- CuSbAs2 [I-42d], at 600 K: r2SCAN+rVV10 a-axis lattice thermal conductivity 4.7 W m⁻¹ K⁻¹, lattice contribution to the b-axis thermal conductivity 4.7 W m⁻¹ K⁻¹, c-axis lattice thermal conductivity 4.4 W m⁻¹ K⁻¹
- Tl3Ce2ScS6 [C2/m, monoclinic]: hybrid DFT (HSE06) calculated energy band gap 2.08 eV
- RuB3 [P-3, trigonal], no spin: DFT (r2SCAN) crystallographic density Dx 6.40 g cm⁻³, atomisation energy per atom 6.33 eV per atom, DOS at the Fermi level 0.257 per eV per atom
- chalcopyrite AgGaSe2 [I-42d]: TASK calculated energy band gap 1.50 eV [measured: band gap = 1.83 eV]
- rhombohedral CdCl2 (0001)/rhombohedral MgAl2Se4 (0001) interface: r2SCAN+rVV10 ideal work of separation (W_sep) 0.216 J/m^2, shortest distance across the interface 3.81 Å, dipole-induced potential shift at the interface -0.0472 eV
- L12 Ni3Pt [Pm-3m], (110) surface, ending in half a plane of Ni over NiPt: DFT (r2SCAN) average surface stress (fxx + fyy)/2 (positive in tension) 2.0 N/m
- CaLaAu4Zn2 [P4/mmm, tetragonal]: DFT (r2SCAN) small-sphere absorption in water over the 400–700 nm range 33 μm²/μm³, small-sphere absorption in water over the 700–1350 nm range 3.1 μm²/μm³
- LiCa2AsSe(11-28) [P63/mmc, hexagonal]: r2SCAN+rVV10 surface energy γ 0.88 J/m^2